CdAs2O6 in P-31m; r2SCAN; ρ: 5.97 g cm⁻³; signed distance to the hull of all other phases (positive above): -65 meV/atom; E_coh per atom: 4.06 eV per atom
K3NaF4 in Pm-3m; PBEsol; bulk modulus: 36 GPa
CsIn2CrCl6 in Cm; r2SCAN+U; average volume per atom: 30.2 A^3/atom
PtCaSi(100) surface in P2_13, no. 198; r2SCAN; surface energy: 1.35 J/m^2
Cu2AgIr in I-4m2, no. 119; PBEsol; computed energy band gap: 0.00 eV
InFe2CuSe4 in I-42m, no. 121; r2SCAN; ρ: 5.36 g cm⁻³; signed distance to the hull of all other phases (positive above): 55 meV/atom; E_coh per atom: 3.65 eV per atom
Be2K3F7 in P2_12_12, no. 18, treated as non-magnetic; r2SCAN+rVV10; formation enthalpy: -3.34 eV per atom
V3BC in Cmcm, no. 63; r2SCAN; ρ: 5.80 g cm⁻³; E_coh per atom: 6.23 eV per atom; density of states at the Fermi level: 0.32 per eV per atom
Cr5Ag2Li2O10 in P-3m1, no. 164; r2SCAN+U; formation enthalpy: -2.00 eV per atom
BiIn3Li in I4mm, no. 107; r2SCAN+rVV10; average volume per atom: 24.8 A^3/atom
lanthanum(III) iodide (LaI3) in Fm-3m, no. 225; PBEsol; wavenumber of the lowest-lying optical phonon at the Brillouin zone centre (negative if imaginary): -45.72 cm⁻¹
AuK2As in Cmcm, no. 63; HSE06 (remark: without LO-TO splitting); top zone-centre optical mode: 212 cm⁻¹
SrPt3Tl2 in P6/mmm; r2SCAN; ρ: 13.78 g cm⁻³; E_coh per atom: 4.26 eV per atom; density of states at the Fermi level: 0.268 per eV per atom
indium mononitride (InN); rSCAN (remark: doubtful: the gap is so narrow that the bands may be crossed or inverted); computed lowest direct bandgap: 0.090 eV [experiment: band gap = 0.7 eV (photoluminescence)]
Ta2TiO6 in P4_2/mnm, no. 136; r2SCAN; formation enthalpy: -3.04 eV per atom
GaV4S8 in F-43m, no. 216; PBE; computed energy band gap: 0.00 eV [experiment: band gap = 0.2 eV (single crystal, 300 K, extrapolation of the optical conductivity edge)]